DFT results

compound & space group & system & functional & remark & result & experiment \\
\hline
TiO$_{2}$ glass & - & hydrogen incorporated on the oxygen site, mean over sites & HSE06 & this method failed its lab check; a learned potential made the glass & E(+/0) - E$_{VBM}$ 3.65 eV; donor ionization energy (+/0) 0.59 eV & - \\
Sr3Ga2Sn4 & C2/m & - & r²SCAN & - & ω$_{p}$ 1.60 eV; rms Fermi velocity ⟨v_F²⟩^(1/2) 5.21 ×10⁵ m/s; ρλ 107 ×10⁻¹⁶ Ω m²; minimum plasma frequency 0.90 eV; ω$_{p}$,max 2.14 eV; ρλ along the most favorable axis 66.4 ×10⁻¹⁶ Ω m² & - \\
tetragonal Nb-Mo compound Nb$_{3}$Mo$_{5}$ & P4mm & - & HSE06 & doubtful & electronic DOS in a window of about ±0.2 eV centered on the Fermi energy 0.432 states/eV per atom & - \\
hexagonal sodium gallium germanide NaGaGe & P6$_{3}$/mmc & - & GGA-PBEsol & without LO-TO splitting & highest phonon wavenumber at q = 0 (without LO–TO splitting) 283 cm-1 & - \\
orthorhombic AlIn$_{2}$BAs$_{4}$ & Amm2 & - & r²SCAN & - & ΔE$_{f}$ -0.17 eV/atom & - \\
film of tetragonal tin(100) on rhombohedral CuRhO$_{2}$(01-12) & - & - & r2SCAN+rVV10 & this method failed a lab check: work of separation & W$_{sep}$ 1.75 J/m2 & - \\
CsAuF5 & C2/m & - & r²SCAN & - & electronic DOS in a window of about ±0.2 eV centered on the Fermi energy 0.060 states/eV per atom; G$_{H}$ 9.87 GPa; Hill Young's modulus E$_{H}$ 25.58 GPa; VRH Poisson's ratio 0.296; longitudinal wave velocity of the polycrystalline aggregate 2.486 km/s; transverse sound velocity v$_{t}$ of the polycrystalline aggregate 1.338 km/s & - \\
K2Au2SnS4 & P-1 & - & revPBE & - & cell volume per atom 37.5 Å³/atom & volume 26.85 Å³/atom (diffraction) \\
SrNbO3 & Pnma & (101) surface & r²SCAN & - & surface formation energy 1.32 J/m2 & - \\
P43212 Y2Ge2O7(100) on F-43m BeS(111)B, fit 2 & - & - & r2SCAN+rVV10 & - & W$_{sep}$ 1.42 J/m2; closest atomic contact across the interface 1.50 Å; interface dipole potential step ΔV -0.664 eV & - \\
Ti2Cr3Ge & P63/mmc & partner: sapphire(0001) & r2SCAN+rVV10 & - & adhesion energy per unit area on α-Al2O3(0001) calculated with r2SCAN+rVV10 3.38 J/m2; W$_{ad}$/W$_{coh}$ on α-Al2O3(0001) (r2SCAN+rVV10) 0.61 & - \\
trigonal calcium magnesium cobalt fluoride CaMgCoF$_{6}$ & P-31c & - & r2SCAN+U and HSE06 & - & high-frequency dielectric constant ε$_{∞}$ 2.06; ε$_{ion}$ 3.86; index of refraction (n) 1.44; birefringence magnitude 0.021; sub-gap reflectivity R 0.032; electronic polarisability 7.18 Å³ per formula unit & - \\
CaGeBr4 & C2 & - & HSE06 & - & calculated bandgap energy 3.59 eV & - \\
film of orthorhombic copper germanide (100) on face-centered cubic aluminum(111) & - & - & r2SCAN+rVV10 & - & W$_{sep}$ 1.98 J/m2; closest atomic contact across the interface 2.47 Å; contact potential difference (CPD) 0.746 eV & - \\
monoclinic potassium barium plutonium oxide K$_{2}$BaPuO$_{4}$ & P2/m & - & r²SCAN & - & splitting between the top valence band and the next same-spin band 0.15 eV & - \\
monoclinic Ba$_{4}$P$_{2}$O & P2$_{1}$/c & - & r²SCAN & - & cell volume per atom 32.0 Å³/atom & - \\
tetragonal Au$_{4}$Sr$_{2}$Ge$_{3}$As & P-4m2 & - & r²SCAN & - & magnitude of the As quadrupole coupling constant 59.3 MHz; highest-frequency As NQR line 29.6 MHz & - \\
monoclinic thallium calcium bismuth chloride TlCa$_{2}$BiCl$_{8}$ & P2/m & - & r2SCAN+rVV10 & - & ΔE$_{f}$ -1.97 eV/atom & - \\
monoclinic antimony trisulfide (Sb$_{2}$S$_{3}$) & C2/m & - & r2SCAN+rVV10 & - & 5s orbital population per Sb atom (occupied states) 1.9; mean energy of the filled antimony 5s states measured from the valence band edge -8.20 eV; 5p orbital population per Sb atom (occupied states) 2.4; 3p orbital population per S atom (occupied states) 4.6; mean energy of the filled sulfur 3p states measured from the valence band edge -2.66 eV & - \\
Co2Pt2Cu & Imm2 & (010) surface, 5.4 Å film & PBEsol+DMFT & - & largest persistent d-electron local moment in the paramagnet 1.824 Bohr magnetons; largest instantaneous d-shell moment m$_{inst}$ 1.958 Bohr magnetons & - \\
chalcopyrite BeSiP$_{2}$ & - & (101) facet, P termination above Be and, on the other side, Be termination above P & r²SCAN & - & mean specific surface energy 1.60 J/m2; mean direction-averaged surface stress (tensile positive) 2.6 N/m & - \\
orthorhombic Ti-Ir-Zn compound Ti$_{6}$IrZn & Amm2 & 193Ir nuclear gamma resonance (NGR) spectrum & r²SCAN & - & δ(Ir) relative to metallic Ir 1.99 mm/s & - \\
Sc6Ni5Ge & Immm & - & r²SCAN & - & 4p orbital population per Ge atom (occupied states) 3.4; centroid of the occupied Ge 4p PDOS (E$_{F}$ = 0) -3.01 eV & - \\
rhombohedral scandium hafnium titanium nitride Sc$_{4}$Hf$_{3}$TiN$_{8}$ & R-3m & - & r²SCAN & - & electric field gradient (EFG) V$_{zz}$ at hafnium nuclei 0.61 ×10²¹ V/m²; η$_{Q}$(Hf) 0.25; magnitude of the Hf quadrupole coupling constant 49.9 MHz; highest-frequency Hf NQR line 10.6 MHz; electric field gradient (EFG) V$_{zz}$ at titanium nuclei -0.35 ×10²¹ V/m²; η$_{Q}$(Ti) 0.00 & - \\
monoclinic barium copper fluoride Ba$_{2}$Cu$_{3}$F$_{10}$ & C2/m & - & r2SCAN+U & - & Cu–F nearest-neighbor distance 1.84 Å; Ba–F nearest-neighbor distance 2.59 Å & - \\
orthorhombic Ba-Mg-Bi compound Ba$_{2}$MgBi$_{2}$ & Ibam & - & r2SCAN + SOC & The undoped crystal's own electrons and holes change the coefficient by 10 μV/K or more up to 10¹⁸ per cm³ at 600 K and up to 10¹⁹ at 900 K, and the second set's often at heavier doping and lower temperature too. Those values hang on the gap, and on giving electrons and holes the same relaxation time. r2SCAN usually makes a gap too narrow. HSE06 gives these bands a gap of 0.51 eV & Seebeck coefficient S of the undoped material at 300 K 36 μV/K; Seebeck coefficient S of the undoped material at 600 K 4 μV/K; Seebeck coefficient S of the undoped material at 900 K -11 μV/K & - \\
triclinic C$_{22}$H$_{24}$CuN$_{6}$O$_{10}$ & P-1 & - & r2SCAN+rVV10 & - & C$_{44}$ 4.2 GPa; C$_{55}$ 8.5 GPa; C$_{66}$ 9.0 GPa; C$_{14}$ 1.4 GPa; C$_{15}$ 7.2 GPa; C$_{16}$ -1.9 GPa & - \\
ZnS & P3m1 & - & HSE06 & without LO-TO splitting & highest phonon wavenumber at q = 0 (without LO–TO splitting) 344 cm-1 & ZnS (F-43m): highest zone-centre phonon 277.5 cm⁻¹ (16 K, Raman scattering) \\
triclinic lanthanum bismuth oxide La$_{4}$Bi$_{2}$O$_{9}$ & P1 & - & r²SCAN & - & bulk modulus B 57 GPa & - \\
P-4m2 InGaP2(100) [zincblende (110)] on Pm-3m SrTiO3(110) & - & - & r2SCAN+rVV10 with HSE06 band edges & - & band offset VBM(film) − VBM(substrate) 2.94 eV; band offset CBM(film) − CBM(substrate) 1.39 eV & - \\
cubic Sc-Ir-Cu compound Sc$_{2}$IrCu & Fm-3m & +2.4% biaxial strain in the (110) plane, other dimensions held & MACE-MPA-0 (machine-learned potential) & without LO-TO splitting & highest phonon wavenumber at q = 0 (without LO–TO splitting) 199 cm-1 & - \\
CuCd2GaTe4 & I-42m & - & r2SCAN and r2SCAN+rVV10 & signs depend on the cell's orientation & r$_{41}$^ion -0.62 pm/V; r$_{63}$^ion -0.18 pm/V & - \\